Within HSE06, Ba$_{11}$Sb$_{10}$ in Immm is found to have a calculated E$_g$^dir of 0.50 eV.

SrCu4S3 in Cmcm was studied in HSE06, where its calculated E$_g$^dir equals 1.23 eV and its calculated E$_g$ (with SOC) equals 0.89 eV.

Within HSE06, Tl$_2$InGaBr$_4$ in P2/m is found to have a calculated E$_g$^dir of 1.85 eV, a calculated E$_g$ (with SOC) of 1.73 eV and a calculated direct gap E$_g$,dir with spin-orbit coupling included of 1.73 eV.

Within HSE06, Br2Cl4GdRb3 in C2 is found to have a calculated E$_g$^dir of 5.84 eV.

Within HSE06, CsSmMgTe3 in Cmcm (remark: 4f levels left out) is found to have a calculated E$_g$^dir of 2.43 eV, a calculated E$_g$ (with SOC) of 2.06 eV and a calculated direct gap E$_g$,dir with spin-orbit coupling included of 2.18 eV.

Within HSE06, zinc-blende CdSe in F-43m is found to have a calculated E$_g$^dir of 1.52 eV and a calculated E$_g$ (with SOC) of 1.39 eV. Experiment gives it a band gap of 1.7 eV (zincblende, 300 K) and a band gap of 1.7 eV (sphalerite, 300 K, direct).

Ca4SnSe5 in C2/m was studied in r2SCAN+rVV10, where its calculated E$_g$^dir equals 2.34 eV and its calculated E$_g$ (with SOC) equals 2.05 eV. In experiments on Sn0.2Ca0.8Se (alloy, Fm-3m), the band gap is 2.0 eV (film).

CsPuSnTe$_3$ in P2$_1$/m was studied in HSE06, where its calculated E$_g$^dir equals 1.33 eV.

vacancy-ordered double perovskite Cs$_2$TeBr$_6$ was studied in HSE06, where its calculated E$_g$^dir equals 2.81 eV.

Cs$_3$Pu(PO$_4$)$_2$ in C2/m was studied in HSE06, where its calculated E$_g$^dir equals 3.79 eV.

K$_2$O$_2$ in Cmce was studied in r2SCAN+D4, where its calculated E$_g$^dir equals 3.05 eV.

Within r2SCAN+rVV10, K2S5 in P212121 is found to have a calculated E$_g$^dir of 2.00 eV.

Within HSE06, CsLiNd2Se4 in Cmcm (remark: 4f levels left out) is found to have a calculated E$_g$^dir of 2.30 eV.

Within HSE06, AuSbS$_2$ in P2$_1$/c is found to have a calculated E$_g$^dir of 2.39 eV and a calculated E$_g$ (with SOC) of 2.13 eV.

Within HSE06, LiLaO2 in P21/c is found to have a calculated E$_g$^dir of 5.47 eV.

Zn$_3$(TeO$_3$)$_2$Cl$_2$ in C2/m was studied in HSE06, where its calculated E$_g$^dir equals 4.09 eV, its calculated E$_g$ (with SOC) equals 4.07 eV and its calculated direct gap E$_g$,dir with spin-orbit coupling included equals 4.08 eV.

Sc$_3$IrO$_6$ in R-3 was studied in HSE06, where its calculated E$_g$^dir equals 3.88 eV, its calculated E$_g$ (with SOC) equals 3.70 eV, its volumetric mass density equals 6.03 g/cm³ and its E$_{hull}$ (compound itself excluded from the hull) equals 33 meV atom⁻¹.

Within HSE06, In4Te3 in Pnnm is found to have a calculated E$_g$^dir of 0.48 eV and a calculated E$_g$ (with SOC) of 0.44 eV. As measured, it has a band gap of 0.48 eV.

Within HSE06, Ag$_2$CdSiTe$_2$Se$_2$ in C2 is found to have a calculated E$_g$^dir of 1.33 eV.

Within HSE06, CuAsF6 in P-31c is found to have a calculated E$_g$^dir of 1.59 eV, a calculated E$_g$ (with SOC) of 1.55 eV and a calculated direct gap E$_g$,dir with spin-orbit coupling included of 1.55 eV.

Within HSE06, Tl$_4$Mn$_3$Cl$_{10}$ in I4/mmm is found to have a calculated E$_g$^dir of 4.77 eV and a calculated E$_g$ (with SOC) of 4.38 eV.

CaSn$_2$O$_4$ in Imma was studied in GW (G₀W₀@r2SCAN), where its calculated E$_g$^dir equals 3.18 eV, its quasiparticle weight at the valence band maximum equals 0.78, its Z$_{CBM}$ equals 0.81, its calculated E$_g$ (with SOC) equals 2.99 eV and its calculated direct gap E$_g$,dir with spin-orbit coupling included equals 3.17 eV.

BaGe(AsO$_4$)$_2$ in C2/m was studied in HSE06, where its calculated E$_g$^dir equals 5.17 eV.

Within HSE06, Ca$_2$SnO$_4$ in Cmce is found to have a calculated E$_g$^dir of 4.77 eV, a calculated E$_g$ (with SOC) of 4.77 eV and a calculated direct gap E$_g$,dir with spin-orbit coupling included of 4.78 eV. Experiment gives Ca2SnO4 (Pbam) a band gap of 5.05 eV.